DFT results

## rock-salt MgO, under biaxial strain of -2.4% in the (111) plane
WC results
hole mass (harmonic mean over directions): 0.855 m_e
energy relative to the unstrained cell: 13.89 meV/atom
mean in-plane stress, positive in tension: -10.32 GPa

## LiRh (P6̄m2)
DFT (r2SCAN) results
formation energy: -0.2 eV per atom

## Hf2CP (P63/mmc)
DFT-PBEsol results
formation energy: -1.2 eV per atom

## HgZnSeTe (R3m), under biaxial strain of -1% in the (101̄0) plane
DFT-PBEsol results
lowest optical phonon at the zone centre (negative if imaginary): 22.08 cm⁻¹

## Ta₂VB₆ (R3̄m)
DFT-PBEsol results
density of states within about 0.4 eV of the Fermi level: 0.390 states/eV per atom
shear modulus (Hill average): 221.8 GPa
Young's modulus (Hill average): 537.3 GPa
highest zone-centre vibration of the computed cell: 879.3 cm⁻¹
energy of mixing from TaB2 and VB2 in the P6/mmm structure: 14.52 meV/atom
Poisson's ratio (Hill average): 0.211

## B2 MgY (Pm-3m), +2.4% uniaxial strain along [110]
DFT-PBEsol results
density: 3.502 g/cm³
mean distance to the nearest neighbour: 3.250 Å
shortest distance from Mg to its first shell of neighbours: 3.250 Å
longest distance from Mg to its first shell of neighbours: 3.286 Å
mean transverse strain: -0.604 %

## AuGa (Pnma)
PBEsol, at 300 K with vibrations results
volume at 300 K with vibrations by PBEsol: 17.66 Å³ per atom
experiment: volume = 17.14 Å³/atom (diffraction)

## olivine-type Mg₂SnSe₄, start: r²SCAN
GW (G0W0 from r2SCAN) results
calculated band gap: 2.9 eV

## rock-salt SrS (Fm-3m)
PBE+D3 results
calculated band gap: 2.5 eV
experiment: band gap = 4.1 eV

## chalcopyrite AgGaSe₂ (I4̄2d)
hybrid DFT (HSE06) results
volume: 25 Å³ per atom
experiment: volume = 24.42 Å³/atom (diffraction)

## LaSeCl (Pnma)
r2SCAN+rVV10 results
static dielectric constant: 17

## zinc-blende SnGe, under biaxial strain of +0.8% in the (001) plane
DFT-PBE results
volume: 30 Å³ per atom

## 2H-MoS₂ (P6₃/mmc)
vdW-DF-cx results
formation energy: -1.0 eV per atom
experiment: formation enthalpy = -271.8 kJ/mol, or -0.939 eV/atom (molybdenite, 298.15 K)

## IBr (Cmcm)
hybrid DFT (HSE06) results
calculated least direct gap: 2.28 eV

## Gd3BrCl5 (P-3m1)
r2SCAN+rVV10 results
formation energy: -2.4 eV per atom

## NaTaTe2 (P63/mmc)
HSE06+D3 results
calculated band gap: 0.8 eV

## Hf2TaC2N (P-3m1)
PET-OMAD-S (machine-learned potential) results
shear modulus (Hill average): 171.9 GPa
Young's modulus (Hill average): 423.3 GPa
elastic constant C11: 472.9 GPa
elastic constant C12: 142.2 GPa
elastic constant C13: 170.7 GPa
elastic constant C33: 451.4 GPa

## InScAl₂N₄ (R3̄m)
PET-MAD-S 1.6 (machine-learned potential) results
volume: 10 Å³ per atom

## MgBeGa₂Te₅ (P1)
DFT (r2SCAN) results
density: 4.95 g/cm³
energy above competing phases: 27 meV/atom
cohesive energy: 3.05 eV/atom

## half-Heusler HfPtPb
DFT (r2SCAN) results
shear modulus: 60 GPa
Young's modulus: 156 GPa

## TlSnIF2 (Cm)
G0W0 with spin-orbit coupling results
calculated band gap: 3.9 eV

## Ho₂Al₇ (C2/m)
DFT-PBE results
shear modulus: 50.5 GPa
Young's modulus: 124 GPa

## full-Heusler Ru₂TiGe
DFT (r2SCAN) results
density: 9.73 g/cm³
energy above competing phases: -208 meV/atom
cohesive energy: 6.05 eV/atom

## I (C2/m)
r2SCAN+D3 results
density: 4.99 g/cm³
energy above competing phases: -2 meV/atom
states at Fermi level: 0.09 per eV per atom
experiment: I (A14, Cmce): density = 4.933 g/cm³ (X-ray)